crystal; symmetry; case; theory; remark; result; experiment
EuOH; R-3m; -4.5% equibiaxial strain in (0001); r2SCANh; -; "maximum local spin moment 5.995 μB; energy difference ΔE with respect to the unstrained lattice 47.16 meV/atom; average in-plane stress (tensile positive) -13.29 GPa"; -
RaSrNiWO6; F-43m; -; r2SCAN; not the ground state; maximum local spin moment 1.715 μB; -
RbCuMnTe2; I-4m2; -; PBEsol; -; maximum local spin moment 4.057 μB; -
LiUO3; R-3c; -; HSE06; -; maximum local spin moment 1.076 μB; -
KRuF6; R-3; -; HSE06; -; maximum local spin moment 1.899 μB; -
manganese selenate (MnSeO4); Cmcm; -1.5% equibiaxial strain in (001); PBEsol; -; "maximum local spin moment 4.430 μB; energy difference ΔE with respect to the unstrained lattice 2.609 meV/atom; average in-plane stress (tensile positive) -1.916 GPa"; unstrained MnSeO4 (α, NiSO4 type, Cmcm): ordered moment 4.76 μB (for Mn, 5 K, neutron diffraction)
Sc3FeS6; R-3; ferromagnetic; HSE06; -; maximum local spin moment 2.329 μB; -
manganese carbonate (MnCO3); P2/c; (001)-oriented surface, 11.6 Å thick film; r2SCAN; not the ground state; maximum local spin moment 4.404 μB; -
NiC2N2SeS; Cm; -; r2SCAN; -; maximum local spin moment 1.465 μB; -
Cs2NaTiF6; Fm-3m; (110)-oriented surface, 6.2 Å thick film; r2SCAN; -; maximum local spin moment 0.755 μB; -
Sr3LaRuZnO8; Amm2; -0.8% equibiaxial strain in (100); PBEsol; -; "maximum local spin moment 1.400 μB; energy difference ΔE with respect to the unstrained lattice 1.332 meV/atom; average in-plane stress (tensile positive) -1.786 GPa"; -
PdRuF6; R-3; Os-on-Ru substitution (OsRu), on 1 of 4 sublattice sites; r2SCAN+rVV10; -; maximum local spin moment 1.437 μB; -
La2FeAlO6; C2/m; +3% biaxial strain in the (001) plane; PBEsol; -; "maximum local spin moment 3.960 μB; energy difference ΔE with respect to the unstrained lattice 20.38 meV/atom; average in-plane stress (tensile positive) 9.388 GPa"; -
Np2Te5; P42/nmc; -; mBEEF; doubtful: the k-mesh, or the interpolation on it, may be too coarse; maximum local spin moment 3.666 μB; -
Pb2CrWO6; Fm-3m; [110] axis strained uniaxially by +1.6%; HSE06; -; maximum local spin moment 2.667 μB; -
LiRuF6; P312; -; SCAN; -; maximum local spin moment 2.174 μB; -
TiVO4; P-421m; -; HSE06; -; maximum local spin moment 0.981 μB; -
MgInF5; C2/c; neutral F vacancy (VF) (site 1 of 3), supercell of 28 atoms; r2SCAN+rVV10; doubtful: differences from other cells or methods may come from unequal k-meshes, smearings or other settings; maximum local spin moment 0.138 μB; -
C6H8Cl6Cu2N4; P-1; -1.6% equibiaxial strain in (001); LDA; not the ground state; maximum local spin moment 0.064 μB; -
KFe2IO6; R3; -; vdW-DF2; -; maximum local spin moment 3.651 μB; -
BaMn2Bi2; I4/mmm; -; PBEsol+SOC; -; "maximum local spin moment 3.882 μB; magnitude of the largest atomic orbital magnetic moment 0.096 μB"; ordered moment 3.83 μB (ThCr2Si2-type, single crystal, for Mn, 4 K, single-crystal neutron diffraction)
Ba2LaFeO6; Fm-3m; -; mBEEF; not the ground state; maximum local spin moment 2.541 μB; -
Mn3Se4; Fd-3m; -; PBEsol; not the ground state; "maximum local spin moment 3.678 μB; isotropic Poisson ratio (VRH) 0.339; polycrystalline longitudinal elastic wave velocity vl 3.917 km s⁻¹; polycrystalline shear wave velocity 1.935 km s⁻¹; elastic-constant Debye temperature TD 241.8 K"; -
nickel stannate (NiSnO3); R-3; -; r2SCAN+rVV10; -; maximum local spin moment 1.690 μB; -
LaVNO; P4/mmm; -; TPSS; -; maximum local spin moment 2.351 μB; -
SrVF6; R-3m; spins ferromagnetic; PBEsol; -; maximum local spin moment 0.940 μB; -
strontium copper tungstate (Sr2CuWO6); C2/m; -; r2SCAN; -; maximum local spin moment 0.693 μB; Sr2CuWO6 (I4/m): ordered moment 0.57 μB (for Cu, 3 K, high-flux neutron powder diffraction)
MnGeBr4; C2/m; -; HSE06; -; maximum local spin moment 4.657 μB; -
LiUN2; I41/amd; -; HSE06; -; maximum local spin moment 1.064 μB; -
CuNiO2; C2/m; (001) plane strained biaxially by +1%, remaining dimensions unchanged; r2SCAN+SOC; doubtful; "maximum local spin moment 1.538 μB; magnitude of the largest atomic orbital magnetic moment 0.076 μB"; -
BaMnS2O8; R-3; -; AK13; -; maximum local spin moment 4.705 μB; -
Li4IrO4; I4/m; -; BEEF-vdW; not the ground state; maximum local spin moment 1.802 μB; -